When inverse spinel magnesium indium oxide (MgIn2O4) [Imma, No. 74] is calculated with r2SCAN, the Cv (T = 50 K) is 18.9 J/(mol K), the Cv (T = 100 K) is 52.5 J/(mol K), the Cv (T = 200 K) is 107.8 J/(mol K), the Cv (T = 298 K) is 135.8 J/(mol K), the Cv (T = 600 K) is 163.1 J/(mol K) and the Cv (T = 1000 K) is 170.1 J/(mol K).
We ran r2SCAN+rVV10 on Ni1 Se4 Th5 [I4/m, No. 87] and found that its energy above the ground-state hull is 0.0 meV/atom, its E_coh per atom is 6.24 eV/atom, its electronic density of states at the Fermi level N(EF) is 0.65 per eV per atom, its unenhanced Sommerfeld coefficient γ is 15.2 mJ/(mol K²), its crystal density is 9.83 g/cm3 and its SOC-corrected formation energy is -1.491 eV/atom.
We ran PBEsol+DMFT on Al1 C1 Nb3 [Pm-3m, No. 221] and found that its Sommerfeld coefficient γ is 20.840 mJ/(mol K²).
We ran r2SCAN on Cu1 Fe1 Ga2 Ir2 Ti2 [P-4m2, No. 115] and found that its energy above the ground-state hull is 50 meV/atom, its E_coh per atom is 5.33 eV/atom, its electronic density of states at the Fermi level N(EF) is 0.51 per eV per atom, its unenhanced Sommerfeld coefficient γ is 9.60 mJ/(mol K²), its crystal density is 11.12 g/cm3 and its SOC-corrected formation energy is -0.591 eV/atom.
When Fe2 O7 Sc2 [Fd-3m, No. 227] is calculated with r2SCAN+U, the entropy of lattice vibrations at 50 K is 10 J/(mol K), the entropy of lattice vibrations at 100 K is 47 J/(mol K), the entropy of lattice vibrations at 200 K is 136 J/(mol K), the entropy of lattice vibrations at 298 K is 214 J/(mol K), the entropy of lattice vibrations at 600 K is 383 J/(mol K) and the entropy of lattice vibrations at 1000 K is 517 J/(mol K).
When Be2 Mg1 Te3 [Cc, No. 9] is calculated with r2SCAN, harmonic, the r2SCAN first phonon gap ω_top/ω_bottom (no gap = 1) is 1.7, the DFT-r2SCAN zero point energy is 42.7 meV/atom and the lattice vibrational entropy (r2SCAN, T = 298 K) is 183.0 J/(mol K).
We ran r2SCAN on Fe2Al [C2/m] and found that its energy above the ground-state hull is 52 meV/atom, its E_coh per atom is 4.48 eV/atom, its electronic density of states at the Fermi level N(EF) is 0.48 per eV per atom, its unenhanced Sommerfeld coefficient γ is 3.42 mJ/(mol K²) and its crystal density is 6.13 g/cm3.
We ran r2SCAN+U on Ba2Ti6O13 [C2/m] and found that its entropy of lattice vibrations at 50 K is 25 J/(mol K), its entropy of lattice vibrations at 100 K is 94 J/(mol K), its entropy of lattice vibrations at 200 K is 258 J/(mol K), its entropy of lattice vibrations at 298 K is 403 J/(mol K), its entropy of lattice vibrations at 600 K is 720 J/(mol K) and its entropy of lattice vibrations at 1000 K is 976 J/(mol K).
When YAuSi [Pmmm] is calculated with r2SCAN, the energy above the ground-state hull is 27 meV/atom, the E_coh per atom is 4.96 eV/atom, the electronic density of states at the Fermi level N(EF) is 0.37 per eV per atom, the unenhanced Sommerfeld coefficient γ is 2.61 mJ/(mol K²), the crystal density is 8.44 g/cm3 and the SOC-corrected formation energy is -0.921 eV/atom.
We ran r2SCAN+rVV10, harmonic, at constant volume on 1T-rhodium ditelluride (RhTe2) [P-3m1, No. 164] and found that its constant-volume heat capacity at 298 K (r2SCAN, harmonic approximation) is 72.3 J/(mol K).
When glassy hafnium strontium oxide (Sr/(Hf+Sr) = 0.33) is calculated with r2SCAN+rVV10 (remark: a learned potential made the glass), the vibrational entropy (300 K) is 2.72 k_B per atom and the zero point energy EZP is 61.4 meV/atom.
We ran r2SCAN on O1 Ti6 [P-31c, No. 163] and found that its energy above the ground-state hull is 0.0 meV/atom, its E_coh per atom is 5.31 eV/atom, its electronic density of states at the Fermi level N(EF) is 0.53 per eV per atom, its unenhanced Sommerfeld coefficient γ is 8.75 mJ/(mol K²) and its crystal density is 4.73 g/cm3.
We ran r2SCAN+rVV10 on glassy Ge–Si–Te–Se (28 at.% Ge, 17 at.% Si, 29 at.% Te and 26 at.% Se) (remark: a learned potential made the glass) and found that its vibrational entropy (300 K) is 4.79 k_B per atom and its zero point energy EZP is 30.0 meV/atom.
We ran r2SCAN on Ba1 Ce1 Cu1 S4 [P2_1/m, No. 11] and found that its energy above the ground-state hull is 30 meV/atom, its E_coh per atom is 4.79 eV/atom, its electronic density of states at the Fermi level N(EF) is 0.19 per eV per atom, its unenhanced Sommerfeld coefficient γ is 3.15 mJ/(mol K²) and its crystal density is 4.85 g/cm3.
We ran PBEsol+DMFT on Ti2Si [I4/mcm] and found that its Sommerfeld coefficient γ is 4.140 mJ/(mol K²).
We ran PBEsol+DMFT on Ag1 Au2 Pd1 [Fm-3m, No. 225] and found that its Sommerfeld coefficient γ is 2.484 mJ/(mol K²).
We ran r2SCAN on Pt1 S1 Sb1 [P2_13, No. 198] and found that its ΔSC is 0.41 meV, its relative width of the superconducting gap distribution is 46 %, its London length λL is 95 nm, its coherence length is 100 nm, its renormalized Sommerfeld coefficient γ0(1 + λep) is 6.2 mJ/(K² mol of formula units) and its N_↑(EF) + N_↓(EF) is 0.54 per eV per atom. As measured, it has a Sommerfeld coefficient of 4.23 mJ/(mol K²) (from 2 to 4.5 K, from the heat capacity, on a polycrystal).
When a-Fe–Ta–B–P (70 at.% Fe, 5 at.% Ta, 18 at.% B and 7 at.% P) is calculated with r2SCAN (remark: a learned potential made the glass), the vibrational entropy (300 K) is 2.99 k_B per atom and the zero point energy EZP is 48.8 meV/atom.
We ran PBEsol+DMFT at 600 K with a fixed double counting on Fe2P-type palladium silicide (Pd2Si) and found that its magnetic-ion share of the DMFT DOS at the gap edge where that share is smaller (0 if gapless or if a wide band sets the gap) is 0.00 % and its electronic heat capacity coefficient by DMFT is 1.317 mJ/(mol K²). Measurements on it find a Sommerfeld coefficient of 1.659 mJ/(mol K²) (low-temperature specific heat).
We ran r2SCAN on In5 Mg1 Pd1 [P4/mmm, No. 123] and found that its energy above the ground-state hull is 57 meV/atom, its E_coh per atom is 2.75 eV/atom, its electronic density of states at the Fermi level N(EF) is 0.39 per eV per atom, its unenhanced Sommerfeld coefficient γ is 6.37 mJ/(mol K²) and its crystal density is 7.22 g/cm3.
We ran r2SCAN on Sb1 Si1 Ta1 [P4/nmm, No. 129] and found that its energy above the ground-state hull is 67 meV/atom, its E_coh per atom is 5.38 eV/atom, its electronic density of states at the Fermi level N(EF) is 0.20 per eV per atom, its unenhanced Sommerfeld coefficient γ is 1.38 mJ/(mol K²), its crystal density is 10.06 g/cm3 and its SOC-corrected formation energy is -0.316 eV/atom.
We ran r2SCAN+rVV10 on La6SbAs3Se2 [C2/m] and found that its energy above the ground-state hull is 8 meV/atom, its E_coh per atom is 5.53 eV/atom, its electronic density of states at the Fermi level N(EF) is 0.32 per eV per atom, its unenhanced Sommerfeld coefficient γ is 9.0 mJ/(mol K²), its crystal density is 6.20 g/cm3 and its SOC-corrected formation energy is -1.970 eV/atom.
We ran PBEsol+DMFT on Co1 Pd1 [Pmma, No. 51] (-3% biaxial strain in the (001) plane) and found that its Sommerfeld coefficient γ is 72.16 mJ/(mol K²).
We ran r2SCAN on Au1 Cu5 [P4/mmm, No. 123] and found that its energy above the ground-state hull is 40 meV/atom, its E_coh per atom is 3.80 eV/atom, its electronic density of states at the Fermi level N(EF) is 0.28 per eV per atom, its unenhanced Sommerfeld coefficient γ is 3.96 mJ/(mol K²), its crystal density is 11.35 g/cm3 and its SOC-corrected formation energy is 0.007 eV/atom.
We ran r2SCAN on NiIn with iron occupying 4 out of 12 nickel sites and bismuth occupying 6 out of 12 indium sites (remark: it fails the test of stability) and found that its ΔV/V on formation from the elements is -11.8 %, its formation energy is 0.0601 eV/atom and its E(compound) − E(competing phases) is 0.19 eV/atom.
We ran r2SCAN on Hf1 Rh2 Si1 [Cmcm, No. 63] and found that its energy above the ground-state hull is 20 meV/atom, its E_coh per atom is 6.51 eV/atom, its electronic density of states at the Fermi level N(EF) is 0.53 per eV per atom, its unenhanced Sommerfeld coefficient γ is 4.96 mJ/(mol K²), its crystal density is 11.33 g/cm3 and its SOC-corrected formation energy is -1.030 eV/atom.
When Mg1 Pd14 Rh1 [Amm2, No. 38] is calculated with r2SCAN, the energy above the ground-state hull is 37 meV/atom, the E_coh per atom is 4.13 eV/atom, the electronic density of states at the Fermi level N(EF) is 1.10 per eV per atom, the unenhanced Sommerfeld coefficient γ is 41.6 mJ/(mol K²) and the crystal density is 11.22 g/cm3.
We ran PBEsol+DMFT on a (110)-oriented Au2 Cu1 Ti1 surface [P4/mmm, No. 123] (6.3 Å film) and found that its Sommerfeld coefficient γ is 15.876 mJ/(mol K²).
We ran r2SCAN+rVV10 on glassy barium tellurium oxide (Ba/(Ba+Te) = 0.1) (remark: a learned potential made the glass) and found that its vibrational entropy (300 K) is 3.04 k_B per atom and its zero point energy EZP is 59.3 meV/atom.
When a (0001)-oriented hcp cobalt surface (Co) (6.0 Å film) is calculated with PBEsol+DMFT, the Sommerfeld coefficient γ is 19.35 mJ/(mol K²).
When Al1 Cu1 F6 [R-3, No. 148] is calculated with r2SCAN, the entropy of lattice vibrations at 50 K is 4.8 J/(mol K), the entropy of lattice vibrations at 100 K is 28.0 J/(mol K), the entropy of lattice vibrations at 200 K is 90.4 J/(mol K), the entropy of lattice vibrations at 298 K is 146.4 J/(mol K), the entropy of lattice vibrations at 600 K is 267.2 J/(mol K) and the entropy of lattice vibrations at 1000 K is 364.8 J/(mol K).
When Al3 C3 Cr4 Nb2 [C2/c, No. 15] is calculated with r2SCAN, the energy above the ground-state hull is 17 meV/atom, the E_coh per atom is 5.35 eV/atom, the electronic density of states at the Fermi level N(EF) is 0.30 per eV per atom, the unenhanced Sommerfeld coefficient γ is 8.4 mJ/(mol K²) and the crystal density is 5.88 g/cm3.